{"formula": "SrCoPdP2", "sg": "Cmme", "xc": "r2SCAN", "mean atomic volume [Å³/atom]": 17.9}
{"formula": "CsPbTaO4", "sg": "P2_1/m", "xc": "r2SCAN+rVV10 shifted to the HSE06 gap", "RI (long-wavelength limit)": 1.91, "ε∞": 3.66, "real part of the complex refractive index at 589 nm": 1.96, "optical birefringence (λ → ∞)": 0.058, "birefringence at 589 nm": 0.069, "Abbe number": 28}
{"formula": "CuSeO4", "sg": "Pnma", "case": "calculated at 300 K", "xc": "r2SCAN", "third-order anharmonic force in classically sampled thermal configurations as a percent of the harmonic force": 17, "percent 4-phonon contribution to τ⁻¹ of heat-carrying phonons": 18, "off-diagonal contribution to lattice thermal conductivity in percent": 14}
{"formula": "Cs2K2OBr2", "sg": "I4/mmm", "xc": "HSE06", "theoretical band gap [eV]": 2.51}
{"formula": "Mg(H2PO4)2·2H2O", "sg": "P21/c", "case": "holes", "xc": "r2SCAN + SOC", "remark": "The holes are so heavy that they may hop rather than move in bands, which the calculation assumes", "thermopower at 900 K for a doping level of 1e+18 cm⁻³ [uV/K]": 843, "thermopower at 900 K for a doping level of 1e+19 cm⁻³ [uV/K]": 645, "thermopower at 900 K for a doping level of 1e+20 cm⁻³ [uV/K]": 446, "thermopower at 900 K for a doping level of 1e+21 cm⁻³ [uV/K]": 245}
{"formula": "C11H10Cu2I2N2S", "sg": "P-1", "xc": "r2SCAN+rVV10", "single-crystal elastic constant C45 [GPa]": 1.1, "single-crystal elastic constant C46 [GPa]": -1.2, "single-crystal elastic constant C56 [GPa]": 1.6}
{"formula": "Ag2CdSnTe4", "sg": "I-42m", "case": "uniaxial [001] strain of -1%", "xc": "HSE06", "theoretical band gap [eV]": 0.57}
{"formula": "Nb2V5Mo4", "sg": "P-1", "xc": "r2SCAN", "unscreened Drude plasma energy [eV]": 5.56, "minimum unscreened plasma energy over polarizations [eV]": 4.97, "lowest plasmon energy ħω_pl [eV]": 10.92, "−Re(ε)/Im(ε) at a wavelength of 633 nm": 0.12, "solar absorptance of an opaque sample [%]": 33, "T_lum (film thickness 10 nm) [%]": 15}
{"formula": "CsKPbF6", "sg": "P312", "xc": "r2SCAN+rVV10", "ΔHf [eV/atom]": -2.62}
{"formula": "γ-GeSe", "sg": "P63mc", "xc": "r2SCAN+rVV10", "average on-site force constant of Ge [N/m]": 100, "average on-site force constant of Se [N/m]": 100}
{"formula": "film of ThSe(100) [Fm-3m] on BP(100) [F-43m], coincidence cell 2", "xc": "r2SCAN+rVV10", "shortest interatomic distance across the interface [angstrom]": 2.60}
{"formula": "Sr5As3", "sg": "P6_3/mcm", "case": "Zr_Sr defect (14-fold site), 1/30 substitution", "xc": "PBEsol", "D(E) averaged from about 0.4 eV below to about 0.4 eV above EF [states/eV per atom]": 0.384}
{"formula": "(010)-oriented Re3S4Br surface", "sg": "P2_1/c", "case": "top layer S, then S and ReBr", "xc": "r2SCAN", "shift of the outer S atoms toward the vacuum, relative to the slab midplane [angstrom]": 0.02}
{"formula": "SrBi2O6", "sg": "P-31m", "case": "Sr 3d core level, reference: strontium, in space group 225", "xc": "r2SCAN", "binding energy with respect to the top of the valence band [eV]": 130.77, "XPS binding energy shift [eV]": -3.43, "initial-state shift [eV]": -5.32, "screening contribution to ΔEB [eV]": 1.90}
{"formula": "AgPtF6", "sg": "P-1", "case": "at 300 K", "xc": "r2SCAN", "median free path of the heat carriers [nm]": 8.9, "median group speed of heat-conducting phonon modes [km s⁻¹]": 1.7, "median lifetime of the phonons responsible for heat conduction [ps]": 5.2}
{"formula": "In3GaSe3S", "sg": "R3m", "case": "+3% [1-100]/[0001] shear strain", "xc": "r2SCAN+D4", "theoretical Eg^dir [eV]": 0.904}
{"formula": "Ba2Ag8Se7", "sg": "Pmn21", "xc": "r2SCAN", "principal component of the electric field gradient at the barium site [×10²¹ V/m²]": -2.40, "Ba quadrupolar asymmetry parameter ηQ": 0.77, "magnitude of e²qQ/h at the Ba site [MHz]": 13.7, "frequency of the uppermost Ba NQR line [MHz]": 7.50}
{"formula": "ScGeSbO6", "sg": "P4_2nm", "case": "Al_Ge defect", "xc": "r2SCAN with HSE06 band edges", "remark": "further charges may be stable", "zero-phonon line for electron capture in charge state 0 [eV]": 3.09, "E_rel (e⁻ capture at q = 0) [eV]": 1.10, "mean energy of the phonons coupled to electron capture by a center of charge 0 [meV]": 62, "lower bound on the HR factor for electron capture at charge 0": 17.7, "classical barrier for electron capture by multiphonon emission at a center of charge 0 [eV]": 0.90, "emission maximum assuming radiative electron capture by a center of charge 0 [eV]": 1.99}
{"formula": "W4ZrTiMo2S16", "sg": "Amm2", "xc": "GFN1-xTB (tight binding)", "remark": "doubtful: it relaxed to a cell whose proportions differ from the given one's by over 8%", "mean atomic volume [Å³/atom]": 17.4}
{"formula": "ScHfIr2", "sg": "P4/mmm", "xc": "r2SCAN", "single-crystal elastic constant C11 [GPa]": 295, "single-crystal elastic constant C12 [GPa]": 108, "single-crystal elastic constant C13 [GPa]": 146, "single-crystal elastic constant C33 [GPa]": 281, "single-crystal elastic constant C44 [GPa]": 82.7, "single-crystal elastic constant C66 [GPa]": 72.5}
{"formula": "Ba2AlNbO6", "sg": "Fm-3m", "case": "+2.4% uniaxial strain along [111]", "xc": "PBEsol", "softest optical mode frequency at q = 0 (negative if unstable) [cm⁻¹]": 123.0, "average ε∞": 4.947, "orientationally averaged refractive index in the long-wavelength limit": 2.224, "ne − no": 0.011}
{"formula": "Mg3ZnSeTe3", "sg": "Cm", "case": "-0.75% biaxial strain in the (100) plane", "xc": "PBEsol", "strain energy [meV atom⁻¹]": 0.781, "mean in-plane stress (negative in compression) [GPa]": -0.558}
{"formula": "PuGa2", "sg": "P6/mmm", "xc": "r2SCAN", "reflectivity at 450 nm [%]": 44, "reflectivity at 550 nm [%]": 39, "reflectivity at 633 nm [%]": 47, "reflectivity at 650 nm [%]": 48}
{"formula": "Zr3Ir on GaN(0001)", "xc": "r2SCAN with HSE06 band edges", "remark": "this method failed its lab check", "n-type barrier height [eV]": 1.51, "p-type barrier height [eV]": 1.64}
{"formula": "Cs2PbHgF6", "sg": "Fm-3m", "xc": "r2SCAN", "theoretical band gap [eV]": 2.55}
{"formula": "film of BaSnO3(110) [Pm-3m] on AlWO4(20-1) [C2/m]", "xc": "r2SCAN+rVV10", "ideal work of separation [J m⁻²]": 0.72, "shortest interatomic distance across the interface [angstrom]": 1.84, "interface dipole [eV]": -0.69}
{"formula": "CdSnO3", "sg": "R-3c", "experimental value": "CdSnO3 (Pnma): band gap = 3.0 eV (powder)", "xc": "DD-r2SCANH", "theoretical band gap [eV]": 3.15}
{"formula": "Sr4Te3", "sg": "R-3m", "case": "gap: HSE06", "xc": "an index that was given by hand", "remark": "with an index that was given by hand", "mask-induced best-focus difference between two pitches [nm]": 11.6, "thickness needed to block 193 nm light to OD 3 [nm]": 66, "contrast of the reticle's dense line/space pattern [%]": 94.2, "index of refraction of the film at 193 nm": 1.15, "extinction coefficient k of the film at 193 nm": 1.69}
{"formula": "DyCr2Ge2", "sg": "I4/mmm", "xc": "r2SCAN", "dNN(Ge–Ge) [angstrom]": 2.47, "first-neighbor distance r(Cr–Ge) [angstrom]": 2.53, "first-neighbor distance r(Dy–Ge) [angstrom]": 3.11}
{"formula": "VO", "sg": "Pmmn", "experimental value": "VO (Fm-3m): volume = 8.57 Å³/atom (diffraction)", "xc": "HSE06", "mean atomic volume [Å³/atom]": 9.8}
{"formula": "C16H12CdO5", "sg": "P2/c", "xc": "r2SCAN+rVV10 shifted to the HSE06 gap", "refractive index at 589 nm nearly normal to the ab plane": 1.61, "refractive index along the b axis at 589 nm": 2.22, "589 nm refractive index along an indicatrix axis inclined at 5° to a": 2.64}
{"formula": "Ra2Cu2VF12", "sg": "P-1", "xc": "r2SCAN+U", "hole effective mass mh* at 14° from [100] [m₀]": 16, "effective mass of holes at an angle of 12° to [01−1] [m₀]": 33}